r2SCAN+U gives orthorhombic LiCrVO$_{4}$ (Imma) a theoretical density of 4.10 g/cm^3 and a signed distance to the hull of all other phases (positive above) of 23 meV per atom.
r²SCAN gives monoclinic Sn$_{2}$GeSe$_{3}$ (C2/m) (C2/m order) a theoretical density of 5.920 g/cm^3, a nearest-neighbor distance averaged over all atoms of 2.860 Å, a cell parameter a of 7.234 Å, a b of 12.45 Å, a lattice parameter c of 7.219 Å and a β angle of the conventional unit cell of 109.2 °.
HISS gives tetragonal WTa$_{5}$Ag$_{2}$ (P-4m2) a calculated E$_{gap}$ of 0.00 eV.
HSE06 + spin-orbit coupling gives p-type transport in orthorhombic BaCaZnTe$_{3}$ (Cmcm) a S at carrier concentration 1e+18 cm⁻³ and T = 900 K of 620 uV/K, a S at carrier concentration 1e+19 cm⁻³ and T = 900 K of 423 uV/K, a S at carrier concentration 1e+20 cm⁻³ and T = 900 K of 236 uV/K and a S at carrier concentration 1e+21 cm⁻³ and T = 900 K of 83 uV/K.
r2SCAN+rVV10 predicts that monoclinic CH$_{4}$LiO$_{3}$P (P2$_{1}$/c) has a cell volume per atom of 9.7 Å^3/atom. In the lab, it shows a volume of 9.95 Å³/atom (85 K, diffraction).
GGA-PBEsol predicts that trigonal Cu$_{2}$C$_{2}$N$_{2}$TeSe (P3m1) has a calculated E$_{gap}$ of 1.17 eV.
HSE gives SrPbO2 (P21/m) a calculated E$_{gap}$ of 3.21 eV.
r²SCAN predicts that TcZn2Zr3 (#123) has a worst-axis ρ$_{0λ}$ of 36.1 ×10⁻¹⁶ Ω m².